Crystal  Space group  Case  Method  Remark  Result  experiment
Cs2PuI6  Fm-3m, #225  -  r²SCAN+U  -  energy above hull 11 meV/atom; density 4.86 g/cm³  -
Pb2CrSbO6  C2/m  -  DFT-PBEsol  -  magnetic moment 0.30 μB per atom  -
CaTcO4  I41/a, #88  -  r²SCAN shifted to the HSE06 gap  -  refractive index at long wavelengths 2.18; electronic permittivity 4.73; refractive index at 589 nm 2.13; birefringence at long wavelengths 0.075; birefringence at 589 nm 0.056; onset of direct absorption at 1 per μm 2.02 eV  -
MgAu2Al  P4/mmm, #123  -  MACE-MPA-0 (machine-learned potential)  -  elastic constant C44 42.51 GPa; Poisson's ratio (Hill average) 0.377; longitudinal speed of sound in a polycrystal 3.467 km/s; transverse speed of sound in a polycrystal 1.543 km/s; elastic Debye temperature 201.5 K  -
HfBi  P213, #198  -  DFT-r2SCAN  -  field gradient Vzz (Hf) 8.15 ×10²¹ V/m²; field gradient's asymmetry (Hf) 0.00; quadrupole coupling size (Hf) 664 MHz; highest NQR line (Hf) 142 MHz; field gradient Vzz (Bi) -13.7 ×10²¹ V/m²; field gradient's asymmetry (Bi) 0.00  -
ScPd3Cu2  Cmmm  -  DFT-r2SCAN  -  colour CIELAB (L*) 79; colour CIELAB (a*) 0.00; colour CIELAB (b*) 7; colour CIELAB (C*) 7  -
Fm-3m PbS(100) on C2/m Ga4GeO8(001)  -  -  r²SCAN+rVV10 with HSE06 band edges  -  valence offset (film less substrate) 3.32 eV; conduction offset (film less substrate) -0.489 eV  -
8H-Ba2CrTaO6  -  for T = 600 K  r²SCAN+U  -  median free path (heat carriers) 26 nm; median speed (heat carriers) 3.1 km/s; median lifetime (heat carriers) 7.8 ps  -
YMgAlSe4  Imma, #74  vanadium-for-magnesium substitution  r²SCAN+rVV10 with HSE06 band edges  further charges may be stable  emission width at 300 K (hole capture at charge 0) 0.31 eV  -
ordered Mg0.125Zn0.875O  Cm, #8  aluminum-for-zinc substitution, Wyckoff site 2a, x = 0.58, y = 0, z = 0.67  r²SCAN with HSE06 band edges  further charges may be stable  transition level above valence band (+1/0) 2.77 eV; transition level below conduction band (+1/0) 0.04 eV  -
cubic NaBr (110) on a monoclinic As2S3 (010) substrate  -  -  r²SCAN+rVV10  -  work of separation 0.258 J/m²; shortest distance across 3.02 Å; interface dipole 0.278 eV  -
Nd2MgIrO6  P21/c  -  DFT-r2SCAN  -  rms displacement along one axis at 0 K (Nd) 0.033 Å; rms displacement along one axis at 0 K (Mg) 0.047 Å; rms displacement along one axis at 0 K (Ir) 0.025 Å; rms displacement along one axis at 0 K (O) 0.055 Å  -
ThMgGe2  I4/mmm  -  DFT-r2SCAN  -  electrons per atom (filled shells, Ge 4p) 3.1; band centre from the Fermi level (filled shells, Ge 4p) -2.23 eV  -
simple hexagonal Sn  -  -  DFT-HSE06  -  computed band gap 0.00 eV  Sn (Fd-3m): band gap 0 eV (at an unstated temperature)
YNiAl4Ge2  R-3m, #166  -  DFT-r2SCAN  -  rms displacement along one axis at 298 K (Y) 0.080 Å; rms displacement along one axis at 298 K (Ni) 0.067 Å; rms displacement along one axis at 298 K (Al) 0.081 Å; rms displacement along one axis at 298 K (Ge) 0.075 Å  -
CuGa2GeO6  P1, #1  -  r²SCAN shifted to the HSE06 gap  -  refractive index at 589 nm (at 62° from a) 1.89; refractive index at 589 nm (at 8° from c) 1.96; refractive index at 589 nm (at 29° from a) 1.99  -
Ir2MoIn  P4/mmm, #123  -  DFT-r2SCAN  -  interband ε2 (0.5 eV) 45; interband ε2 (0.75 eV) 31; interband ε2 (1 eV) 28; interband ε2 (1.25 eV) 32; interband ε2 (1.5 eV) 35; interband ε2 (2 eV) 25  -
Rb2Co(SeO4)2·6H2O  P21/c, #14  -  r²SCAN+U  -  nearest neighbours (H–O) 0.98 Å; nearest neighbours (Se–O) 1.64 Å; nearest neighbours (Co–O) 2.05 Å; nearest neighbours (Rb–O) 2.88 Å  -
NbRh4Ga5  P4/mmm, #123  -  DFT-r2SCAN  -  bulk modulus 198 GPa  -
8H perovskite NaBa4Ru3O12  -  -  r²SCAN shifted to the HSE06 gap  -  refractive index at 589 nm (across c) 2.67; refractive index at 589 nm (along c) 2.90  -
C16H28N2O5  P1, #1  -  r²SCAN+rVV10  -  hole mass (along b) 24 m_e  -
SrMg2In9  P4/mmm, #123  -  DFT-r2SCAN  -  elastic constant (C11) 58.8 GPa; elastic constant (C12) 31.5 GPa; elastic constant (C13) 35.3 GPa; elastic constant (C33) 57.7 GPa; elastic constant (C44) 10.3 GPa; elastic constant (C66) 16.2 GPa  -
ordered Ru2Ge0.5Si0.5  P4/mmm, #123  with the lattice vectors of Pt4GeSi  DFT-PBEsol  -  computed band gap 0.00 eV  -
ordered Hf0.5Zr0.5O2  Pc, #7  hafnium–oxygen divacancy, compositionally ordered alloy  DFT-HSE06  the host may rearrange around v_Hf–v_O(+1)  net spin moment (charge +1) 1 μB  -